DFT results

Compound; Space group; System; Functional; Remark; Result; expt.
GaNaI2; Cmcm, orthorhombic; -; r2SCAN+rVV10; -; volume 32.5 Å^3/atom; -
MgKBO3; P2_13, cubic; -; DFT (r2SCAN); -; enthalpy of formation -2.63 eV/atom; -
CrLiSe2; Fd-3m, cubic; -; DFT (r2SCAN); -; computed direct gap Eg^dir 1.41 eV; -
Ag2CuAl2; I4/mmm; -; DFT (PBE); doubtful: it includes the strain energy of another functional's geometry; enthalpy of formation -0.10 eV/atom; -
hcp magnesium; P6_3/mmc, hexagonal; -; DFT (PBE); -; volume 22.9 Å^3/atom; volume = 23.24 Å³/atom (diffraction)
Ca5Na2I12; C2/m, monoclinic; -; DFT (r2SCAN); -; net magnetization 0.00 μB per atom; -
cubic antiperovskite Ca3NSb; -; uniaxial strain ε = +0.8% along [001]; hybrid DFT (HSE06); -; computed minimum vertical band gap 1.088 eV; -
ordered K0.5Li0.5TaO3; Pmm2, orthorhombic; uniaxial strain ε = -1.6% along [010]; DFT (PBE); doubtful; directional harmonic mean hole mass ⟨1/mh*⟩⁻¹ 1.797 m₀; -
Lu2CI2; P-3m1; -; r2SCAN+D4; -; enthalpy of formation -1.17 eV/atom; -
Ti2AcKO6; R3m, rhombohedral; -; r2SCAN+rVV10; -; "density ρ 6.28 g/cm³; formation energy with respect to competing phases -2 meV atom⁻¹; energy of cohesion 6.57 eV/atom"; -
Na5SbS4Br2; Amm2, orthorhombic; -; DFT (PBEsol); -; density ρ 2.70 g/cm³; -
In3Zr2Y3; P6_3/mcm, hexagonal; -; DFT (r2SCAN); -; "density ρ 6.21 g/cm³; energy of cohesion 4.31 eV/atom; electronic DOS g(EF) 1.124 per eV per atom"; -
CdSe (cadmium selenide); -; film, in (10-10) orientation,, thickness ~15 Å, Te replacing the outermost Se atoms; PBE+D3(BJ); -; E_vac − E_VBM 5.03 eV; -
CdZr3N; Pm-3m, cubic; -; the learned potential PET-MAD, at its own relaxed structure and not DFT's; -; "volume V after geometry optimisation with a machine-learned force field 18.18 Å^3/atom; MLFF-predicted E_form after MLFF relaxation -0.942 eV/atom; MLIP energy above competing phases (MLIP-relaxed structures) -29 meV atom⁻¹"; -
Al3Pd2Ca; P6/mmm, hexagonal; -; DFT (PBE); -; "density ρ 5.06 g/cm³; formation energy with respect to competing phases 41 meV atom⁻¹; energy of cohesion 4.00 eV/atom; electronic DOS g(EF) 0.55 per eV per atom"; -
WCrHS4; P3m1, trigonal; -; r2SCAN+rVV10; -; volume 16.5 Å^3/atom; -